Crystal; Symmetry; System; measured; Method; Remark; Result
Sc2HfNbN4; #10; -; -; r2SCAN; -; "VLT (10 nm film) 64 %; spectral extent of optical hyperbolicity 0.10 eV; average interband dielectric loss factor ε″ over the 800–2500 nm band 15"
Sr5Rh14B10; #69; -; -; r2SCAN; -; "average Bader volume of Sr 16.0 Å3; average Bader volume of Rh 16.8 Å3; average Bader volume of B 8.4 Å3"
Ta2O5–Bi2O3–Al2O3–WO3 glass (63.2 mol% Ta2O5, 19.8 mol% Bi2O3, 5.7 mol% Al2O3, 11.3 mol% WO3); -; -; -; r2SCAN+rVV10; "a learned potential made the glass; this method failed its lab check; its conductivities tend to be low"; "AF thermal conductivity at room temperature 0.607 W/(m K); thermal diffusivity at room temperature 0.280 mm²/s"
Lu2Y2GaN5; #166; -; -; optB88-vdW; doubtful: the cell isn't fully relaxed; hole effective mass (harmonic mean over directions) 0.501 mₑ
Sr3PbTi2O9; #164; -; -; HSE06; -; "onset energy of strong light absorption (abs. coeff. 10/μm) 4.622 eV; reflectance (589 nm) 14.07 %; optical constant n at 589 nm 2.200; 589 nm extinction coefficient 0.000; optical constant n at 193 nm 1.706; 193 nm extinction coefficient 1.134"
CaRu2Ga2C; #123; -; -; r2SCAN; -; "minimum Ru–C interatomic distance 2.03 angstrom; shortest Ga–Ga distance 2.48 angstrom; minimum Ca–C interatomic distance 2.80 angstrom"
InGa4N4Sb; #8; -; -; HSE12; -; density of states N(E) averaged over approximately E_F ± 0.4 eV 0.079 states/eV per atom
YIr4Sn6; #121; -; -; r2SCAN; -; "yttrium 4d occupation number per atom 1.9; occupied Y 4d band centre relative to E_F -3.36 eV; iridium 5d occupation number per atom 8.2; occupied Ir 5d band centre relative to E_F -3.52 eV; tin 5s occupation number per atom 1.4; occupied Sn 5s band centre relative to E_F -8.44 eV"
Cs3TbAc2Se6; C2/m; -; -; r2SCAN+rVV10 shifted to the HSE06 gap; -; "RI (λ = 589 nm, ⊥ ab plane) 2.26; refractive index n along [010] at λ = 589 nm 2.35; index of refraction for a-polarized light (589 nm) 2.35"
PdAu2F6; #2; -; -; r2SCAN+rVV10; -; E_form -1.1 eV per atom
NbVN2; P-6; -; -; PBEsol; -; "lattice parameter along the a axis 4.908 angstrom; lattice parameter c 5.494 angstrom; ρ 7.471 g/cc; average nearest-neighbor distance ⟨d_NN⟩ 2.109 angstrom"
BaSrCu2As4; #38; -; -; r2SCAN; metallic, and in good metals electrons carry most of the heat; "bulk/shear modulus ratio 2.16; longitudinal elastic wave velocity (v_l) 4.14 km/s; sound velocity v_T (shear mode) 2.22 km/s; average elastic wave velocity v_m 2.48 km/s; Θ_D 263 K; minimum lattice contribution to the thermal conductivity 0.61 W/(m K)"
HfMnFe; Imma; -; -; r2SCAN; -; "interband ε_2 at 0.5 eV 54; interband ε_2 at 0.75 eV 49; interband ε_2 at 1 eV 30; interband ε_2 at 1.25 eV 28; interband ε_2 at 1.5 eV 26; interband ε_2 at 2 eV 30"
Y2Rh4Ga3; #64; -; -; r2SCAN; -; "spectral extent of optical hyperbolicity 0.00 eV; average interband dielectric loss factor ε″ over the 800–2500 nm band 43"
YScS2; #160; -; -; r2SCAN; -; maximum ρλ over the transport axes 81.9 ×10⁻¹⁶ Ω m²
InBi2; P6/mmm; -; -; r2SCAN+rVV10; -; "shear modulus G 7.7 GPa; elastic modulus 21.8 GPa; Poisson's ratio ν 0.42; ρ 9.67 g/cc; bulk modulus B 48.3 GPa; universal anisotropic index 8.4"
Ba2NiPdZn6; #225; -; -; r2SCAN; -; "Drude plasma frequency 2.80 eV; rms electron group velocity at E_F 4.64 ×10⁵ m/s; product of resistivity and mean free path 32.4 ×10⁻¹⁶ Ω m²"
rock salt GaTe; -; ε_biax = +2.25% in the (001) plane; -; optB88-vdW; -; lowest zone-centre optic mode frequency (negative when imaginary) 25.47 cm^-1
Cu6Zn3As4S12; R3; -; -; r2SCAN; -; "thermal-expansion term (dE_g/dT)_TE at room temperature -0.03 meV/K; band gap shift due to zero-point lattice expansion -7 meV; ΔE_g(300 K) from thermal expansion (incl. zero-point) -12 meV"
LaS(100)/NbP(001) junction; -; -; -; r2SCAN+rVV10; -; shortest nearest-neighbour distance across the interface 2.49 angstrom
NaCdSb; Pnma; -; longitudinal speed of sound 2.836 km/s (ceramic, measured speed of sound), transverse speed of sound 1.56 km/s (at room temperature, by ultrasonic echoes), mean speed of sound 1.743 km/s (polycrystal); r2SCAN+rVV10; -; "bulk/shear modulus ratio 2.19; longitudinal elastic wave velocity (v_l) 3.36 km/s; sound velocity v_T (shear mode) 1.79 km/s; average elastic wave velocity v_m 2.00 km/s; Θ_D 200 K; minimum lattice contribution to the thermal conductivity 0.44 W/(m K)"
Ba2FeO3; #71; -; -; HISS; doubtful: it relaxed to a cell whose proportions differ from the given one's by over 8%; "arithmetic mean of the Voigt and Reuss shear moduli 42.04 GPa; modulus of elasticity (Hill average) 109.9 GPa; maximum site-projected spin moment 3.560 μ_B; ν_VRH 0.307; v_L (polycrystal) 4.997 km/s; aggregate shear-wave velocity V_S 2.639 km/s"
Na2PbCl4; #65; -; -; PBEsol; -; E_form -1.5 eV per atom
LaSeO; I4/mmm; -; -; r2SCAN; -; E_form -2.9 eV per atom
SrAg2Zn; #63; -; -; r2SCAN; -; volume 24 Å^3/atom
Y2CoRu2; Immm; -; -; PBEsol; -; B_0 129 GPa
RbLi(BH4)2; #36; holes; -; r2SCAN + SOC; The holes are so heavy that they may hop rather than move in bands, which the calculation assumes; "maximum PF/τ at room temperature 18 ×10¹⁰ W/(m K² s); maximum PF/τ at 600 K 21 ×10¹⁰ W/(m K² s); maximum PF/τ at 900 K 23 ×10¹⁰ W/(m K² s)"
Cs2MnVS4; #70; -; -; HSE06; -; calculated direct gap E_g^dir 2.25 eV
Co4AgSe8; #216; -; -; PBEsol; without LO-TO splitting; highest optical phonon frequency at Γ 275 cm^-1
MgZnTe2; #115; ε_biax = -0.75% in the (001) plane; -; HSE06; -; calculated minimum direct band gap 2.623 eV
CrThO4(IO3)2; #19; -; -; r2SCAN; -; r2SCAN-calculated gap in the absence of spin-orbit effects 2.95 eV
SrPt4Tl; #216; -; -; r2SCAN; -; "wavelength at the reflectance minimum 500 nm; reflectivity at the dip 54 %"